Simulation summary

Within r²SCAN, Sc2Co3Al9 (space group C2/c) is found to have a shear modulus G of 89 GPa and an elastic modulus (E) of 217 GPa.

VPO₄ (space group Pnma, #62) was studied in r²SCAN+U shifted to the HSE06 gap, where its direct absorption onset at α = 1 μm⁻¹ equals 3.49 eV, its calculated energy difference ΔE (absorption onset minus band gap) equals 0.05 eV, its direct absorption onset at α = 10 μm⁻¹ equals 5.20 eV, its α_direct at λ = 589 nm equals 0.00 per μm and its ideal solar conversion efficiency of a 0.5 micron thick PV cell without phonon-assisted absorption equals 0.5 %.

Within PBE0, Mg2HgZnTe4 (space group Pmm2) (+1.6% biaxial strain in the (100) plane, other dimensions held) is found to have a calculated band gap of 2.3 eV.

Within r²SCAN+rVV10, Np₂PdRbSe₄ (space group Cmcm, #63) is found to have a saturation magnetic polarisation Js of 0.38 T and a spin polarization at the Fermi level of 54 %.

Ir₃Ca (space group Pm3̄m, #221) was studied in r²SCAN, where its cell volume per atom equals 16 Å^3/atom.

Within r²SCAN+U, ReFe₃Sr₄O₁₂ (space group Im3̄m, #229) is found to have a largest sphere-integrated spin magnetic moment of 3.90 μB.

Within r²SCAN, InNi₂Ca₂ (space group C2/c, #15) is found to have a 3d-projected local density of states at the Fermi level per eV per calcium atom of 0.25, a 3d-projected local density of states at the Fermi level per eV per nickel atom of 0.51, a 5s-projected local density of states at the Fermi level per eV per indium atom of 0.042 and a 5p-projected local density of states at the Fermi level per eV per indium atom of 0.74.

Within r²SCAN+U, IrFeCa₂O₆ double perovskite is found to have a ΔEf of -2.2 eV/atom.

ordered Ga₀.₂₅In₀.₇₅P (space group Pmn2₁, #31) was studied in PET-OMAD-S (machine-learned potential), where its frequency of the lowest Γ-point optical mode (negative values denote imaginary frequencies) equals 50.66 cm-1.

Within r²SCAN+rVV10 and r²SCAN, KF·2H₂O (space group Pmc2₁, #26) is found to have an elastic constant C44 of 12.9 GPa, an elastic constant C55 of 4.7 GPa and an elastic constant C66 of 9.5 GPa.

A (101̄0) slab of SnAuSc (space group P6₃mc, #186) (11.8 Å thick) was studied in r²SCAN, where its average DOS within approximately ±0.2 eV of the Fermi level equals 0.403 states/eV per atom.

B1 ZnO (uniaxially strained by -1.5% along [111]) was studied in HSE, where its cell volume per atom equals 10 Å^3/atom. Measurements on unstrained ZnO (P63mc) find a volume of 11.90 Å³/atom (293 K, diffraction).

Within r²SCAN, CuSbS₂ (space group Cc, #9) is found to have a hole effective mass at 2° from the c* axis of 1.2 m_0, a hole effective mass along the b axis of 2.1 m_0 and a mh at 2° to [100] of 4.4 m_0.

VNO2F6 (space group Cmmm) (at 4 GPa) was studied in r²SCAN+D3(BJ) (remark: doubtful), where its cell volume per atom equals 11 Å^3/atom.

Within the study of doping limits (r²SCAN, against HSE06's band edges), BiMg₂K₂Sb (space group P4mm, #99) is found to have a p-type pinning level E_pin − E_VBM of -0.56 eV and an EC − EF at the n-type doping limit of -0.36 eV.

A (111) slab of cubic antiperovskite Ni₃MgC (MgNi₃ termination above C) was studied in r²SCAN, where its vacuum work function equals 4.6 eV.